formula; space group; system; method; remark; calculated band gap [eV]; measured
GeSi4C2; R3m; +1.5% equibiaxial strain in (0001), other strain components zero; HSE06; -; 0.00; -
NbAu intermetallic; P4/mmm; -1% (001) biaxial strain; v2-sregTM; -; 0.00; -
TaNi3 intermetallic; Pmmn; under uniaxial strain of +1% in the [100] direction; PBEsol; -; 0.00; -
cesium niobium oxide (CsNb3O8); P2_1/m; -; DD-RSH-CAM with spin-orbit coupling; -; 6.65; -
CrXeF6; P2_1/c; -; HSE06; -; 3.45; -
MgBr2·H2O; Pnma; -; HSE06; -; 5.77; -
Cu2IrAl3 intermetallic; P4/mmm; -; SCAN; -; 0.00; -
plutonium(III) oxysulfide (Pu2O2S); P-3m1; under uniaxial strain of +0.8% in the [0001] direction; r2SCAN; doubtful; 0.00; -
europium platinum germanide (EuPtGe); P2_13; -; HSE06; -; 0.00; band gap = 0 eV (metallic, no gap)
Nb6Ru5Cu; Immm; -; r2SCAN; -; 0.00; -
elpasolite cesium sodium lanthanum bromide; Fm-3m; -; HSE06; -; 5.51; -
ZrNbSn intermetallic; I4/mmm; +3% (110) biaxial strain; HSE06; -; 0.00; -